Formula	Space group	Case	experiment	Theory	Remark	Result
ThCr2Si2-type BaRu2As2	I4/mmm	-	-	DFT (r2SCAN)	-	ρ_ph(300 K) along the most conductive axis 24.89 uOhm cm
hexagonal close-packed zinc	-	at 12 GPa	Zn (A3, P63/mmc) at ambient pressure: Poisson's ratio 0.249; Zn (P63/mmc) at ambient pressure: longitudinal speed of sound 4210 m/s (rolled), transverse speed of sound 2410 m/s (from measured elastic properties), Debye temperature 235 K (calorimetric, heat capacity Debye fit); Zn (hcp, P63/mmc) at ambient pressure: C33 61 GPa, C44 38.3 GPa (single crystal, 298 K)	DFT (PBEsol)	-	elastic constant C33 133.3 GPa; elastic constant C44 51.01 GPa; Poisson's ratio ν_H in the Hill approximation 0.303; isotropic aggregate V_P 5.127 km/s; polycrystalline transverse sound velocity 2.727 km/s; Debye temperature from elastic constants 387.3 K
HfTi2C	Cmmm, #65	-	-	PET-OMat, quasi-harmonic to first order (on a structure that the potential relaxed and DFT didn't)	-	direction-averaged linear CTE at 300 K (MLIP) -1.8 10⁻⁶/K; mean linear thermal expansion coefficient from 300 to 1000 K predicted by a machine-learning potential -1.3 10⁻⁶/K; thermodynamic Grüneisen parameter at 300 K computed with a machine-learned interatomic potential -0.30; lattice thermal expansion coefficient (1/a)(da/dT) at 300 K with an ML potential 5.8 10⁻⁶/K; linear thermal expansivity parallel to b at T = 300 K (machine-learned force field) -7.8 10⁻⁶/K; thermal expansion coefficient along the c axis at 300 K from a machine-learned potential -3.2 10⁻⁶/K
ZrCu4In	F-43m, #216	-	-	DFT (PBE)	-	heat of formation -0.13 eV per atom
C11b niobium disilicide	I4/mmm, #139	-	NbSi2 (P6222): volume 14.60 Å³/atom (diffraction)	DFT (r2SCAN)	-	cell volume per atom 14.7 A^3/atom
HgF2	Fm-3m	-	volume 14.17 Å³/atom (diffraction)	PET-MAD-S 1.6 (machine-learned potential)	-	cell volume per atom 14.2 A^3/atom
V5O6	C2/m	-	-	r2SCAN+U	-	mass per unit volume 5.15 g/cc
cesium chlorate	R3m, #160	-	-	r2SCAN0	-	calculated energy band gap 8.23 eV
MnNi2P2	I4/mmm, #139	-	-	r2SCAN+rVV10	-	mass per unit volume 6.17 g/cc; cohesive energy (E_coh) 4.54 eV per atom; electronic density of states at the Fermi level N(E_F) 0.336 per eV per atom
C49 TiSi2	Cmcm	-	band gap 0 eV (C49, metallic, no gap)	DFT (r2SCAN)	-	calculated energy band gap 0.00 eV
Cs2NiVI6	Fm-3m, #225	-	-	r2SCAN+rVV10	-	total magnetic moment per atom 0.50 μB per atom
potassium tetrabromoplatinate(II)	P4/mmm, #123	+2% (001) biaxial strain	-	DFT (r2SCAN)	doubtful	direction-averaged hole mass m_h (harmonic mean) 3.847 mₑ
BaGd2Th2O8	R-3m, #166	-	-	hybrid DFT (HSE06)	-	calculated minimum direct energy gap 4.83 eV
GeSi2O6	C2	Sb substituting for Ge, 1 in 4	-	DFT (LDA)	-	calculated maximum bandgap in the neighbourhood of the Fermi energy 2.520 eV; calculated gap between the highest occupied and lowest unoccupied levels 0.445 eV
Zr2MoC2P	R3m, #160	-	-	DFT (r2SCAN)	-	heat of formation -0.85 eV per atom
YBiTe3	P21/m, #11	-	-	r2SCAN+rVV10	-	total magnetic moment per atom 0.00 μB per atom
chalcopyrite MgSiP2	I-42d	-	-	LAK	-	total magnetic moment per atom 0.00 μB per atom
PtGeSe	Pca21, #29	-	volume 18.24 Å³/atom (diffraction)	hybrid DFT (HSE06)	-	cell volume per atom 18.3 A^3/atom
TiAgAl2	P-6m2, #187	-	-	PET-MAD-S 1.6 (machine-learned potential)	-	heat of formation -0.18 eV per atom
AgTaS3	Cmcm, #63	-	-	r2SCAN, harmonic	-	r2SCAN ratio of the top to the bottom of the first phonon gap (1 if gapless) 1; upper limit of the r2SCAN phonon spectrum 391 cm^-1; r2SCAN wavenumber of the lowest Γ-point optical phonon (negative when imaginary) 29 cm^-1; Ag phonon band center from r2SCAN 74 cm^-1; single-axis r.m.s. atomic displacement √⟨u²⟩ of Ag at T = 298 K (r2SCAN meta-GGA) 0.192 angstrom; single-axis r.m.s. atomic displacement √⟨u²⟩ of Ag at T = 0 K (r2SCAN meta-GGA) 0.0577 angstrom
SnSe:Na ([Na] = 10^18.33 cm⁻³, growth temperature 700 °C, anion share 1)	-	-	-	VASP (PBEsol)	-	log10 of the hole concentration in cm⁻³ 20.48; base-10 logarithm of the compensating charge per cubic centimeter 15.69; log₁₀(solubility/cm⁻³) 20.87; supersaturation in energy terms -0.662 eV
orthorhombic lanthanum chromite	-	-	-	DFT (r2SCAN)	-	electron density-of-states effective mass 3.59 mₑ; minimum directional electron effective mass 0.70 mₑ; electron effective mass in the heaviest direction 1.35 mₑ; energy separation to the next conduction band at the CBM 0.07 eV; DOS effective mass m_d* for holes 9.67 mₑ; hole effective mass in the lightest direction 4.23 mₑ
Zr2PTe2	P-3m1, #164	-	-	optB86b-vdW	-	total magnetic moment per atom 0.00 μB per atom
Tl2ZnGeO4	I-4, #82	-	-	DFT (r2SCAN)	-	total magnetic moment per atom 0.00 μB per atom